{"compound": "Hf4Fe2Ga5", "space_group": "P2/m", "method": "r2SCAN + spin-orbit coupling", "orbital magnetic moment of iron with spins along the b axis [μ_B]": 0.035}
{"compound": "NdZnAsO", "space_group": "P4/nmm", "method": "HSE06", "remark": "4f levels left out", "calculated smallest valence-to-conduction band separation at the same k-point [eV]": 1.61, "experiment": "band gap 1.9 eV (optical)"}